DFT results

Q: What does r²SCAN give for LaNdAl2O6 [P4/nbm]?
A: The mass per unit volume is 6.69 g/cm3 and the energy above the lowest-energy combination of other phases is 4 meV/atom.

In experiments on Ca2Si (Pnma), the band gap is 0.9 eV (298 K, from conductivity slope or optical absorption edge, not stated which).
Task: estimate the r²SCAN result for orthorhombic Ca2Si.
Answer: calculated electronic band gap 0.5 eV

Task: estimate the PBEsol result for a neutral vacant silver site in AuAgCuIn [P3m1] (pure-element reservoirs, 36-atom supercell).
Answer: energy of formation 0.8 eV

Q: What does mBEEF give for germanium on the silicon site in Fe6AlSi [P4/mmm] (1 out of 4)?
A: The electronic density of states near the Fermi level (within about 0.4 eV) is 0.480 states/eV per atom, the spin polarisation in the vicinity of the Fermi level is -22.57 %, the total spin magnetic moment of the cell is 56.6 μ_B and the largest single-site spin moment (m_max) is 2.507 μ_B.

Q: What does r²SCAN+rVV10 give for Ba3SiI2 [Fddd]?
A: The effective mass of holes in the c direction is 5.1 m₀, the mh* along b is 6.9 m₀ and the mh* along a is 9.8 m₀.

Q: What does HSE06+SOC give for negative charge carriers (e⁻) in KB21H18 [C2]?
A: The highest power factor normalised by the relaxation time at room temperature is 7.6 ×10¹⁰ W/(m K² s), the highest power factor normalised by the relaxation time at 600 K is 5.9 ×10¹⁰ W/(m K² s) and the highest power factor normalised by the relaxation time at 900 K is 5.1 ×10¹⁰ W/(m K² s).

Task: estimate the r²SCAN result for SrVRh2 [P4/mmm].
Answer: magnon bandwidth 124 meV

Task: estimate the r²SCAN+rVV10 result for Bi and Sb on each other's sites in Bi3SbTe6 [R-3m] (charge: 0).
Answer: swap energy ΔE_swap for two nearby atoms -0.01 eV

Task: estimate the OFR2 result for a neutral vacant platinum site in SrYPt2Ga2 [C2/m] (supercell of 24 atoms).
Answer: electronic density of states near the Fermi level (within about 0.4 eV) 0.622 states/eV per atom

Task: estimate the r²SCAN+rVV10 result for RbSnP2S7 [C2].
Answer: calculated electronic band gap 0.1 eV

Q: What does r²SCAN with HSE06 band edges give for antisite copper on the potassium sublattice in KCuZrS3 [Cmcm] (at the allowed chemical potentials that minimize its formation energy)?
A: The formation energy ΔEf with the Fermi level at the center of the bandgap is 0.45 eV.

Task: estimate the r²SCAN result for YAg5Al2 [Immm].
Answer: absorption cross section per particle volume (C_abs/V) for a small sphere immersed in water, 400 to 700 nm 27 μm²/μm³ and absorption cross section per particle volume (C_abs/V) for a small sphere immersed in water, 700 to 1350 nm 3.9 μm²/μm³

Task: estimate the r²SCAN result for Ag2ScZr2S6 [P-31m].
Answer: DOS at the Fermi level 0.35 per eV per atom

Task: estimate the MACE-MPA-0 (machine-learned potential) result for K2NaBi [P6_3/mmc] (-1% (0001) biaxial strain).
Answer: energy difference ΔE with respect to the unstrained lattice 0.929 meV/atom and average of the two in-plane principal stresses (tension taken as positive) -0.364 GPa

Measurements on unstrained Ge (Fd-3m) find a refractive index of 4.1016 (at 2058.1 nm, 300 K).
Task: estimate the r²SCAN result for 4H-Ge [P63/mmc] (+1.5% shear strain between [11-20] and [1-100]) (remark: doubtful: the k-mesh, or the interpolation on it, may be too coarse).
Answer: reflectivity at 589 nm 45.92 % and optical constant n at 589 nm 4.908

Task: estimate the r²SCAN result for the (10-10) surface of TiS [P63/mmc] (ending in S over 2 Ti).
Answer: change in distance of the outermost S atoms from the slab midplane on relaxation 0.04 Å